Computed values

B1 barium telluride; GGA-PBEsol; V/N: 42 Å^3/atom [measured: volume = 42.62 Å³/atom (diffraction)]
monoclinic ordered Cs0.2Li0.8F in No. 12; GGA-PBE; V/N: 14 Å^3/atom
ferroelectric lithium niobate in No. 161, pressure: 16 GPa; PET-OMAD-S (machine-learned potential); V/N: 9 Å^3/atom [measured: LiNbO3 (R3c) at ambient pressure: volume = 10.55 Å³/atom (diffraction)]
monoclinic silver telluride in No. 14; HSE; V/N: 26 Å^3/atom [measured: volume = 22.56 Å³/atom (297 K, diffraction)]
wurtzite indium nitride; SevenNet-l3i5+D3(BJ) (machine-learned potential); V/N: 16 Å^3/atom [measured: volume = 15.39 Å³/atom (diffraction)]
MnSnF6 in R-3; GGA-PBE; V/N: 16 Å^3/atom [measured: volume = 14.93 Å³/atom (diffraction)]
tetragonal ordered Rb0.5Na0.5MgF3 in No. 99; PBE0; V/N: 13 Å^3/atom
monoclinic Ni2K5O6 in No. 8; r²SCAN; V/N: 18 Å^3/atom
tetragonal Zr2PbSrO6 in No. 121, (001) in-plane biaxial strain of +1.5%; MACE-MPA-0 (machine-learned potential); V/N: 15 Å^3/atom
tetragonal AgNaCl2 in No. 123; GGA-PBEsol; V/N: 21 Å^3/atom
ZrRuB3 in Cmcm; GGA-PBEsol; V/N: 10 Å^3/atom
orthorhombic BiBa2KO in No. 63; r²SCAN; V/N: 32 Å^3/atom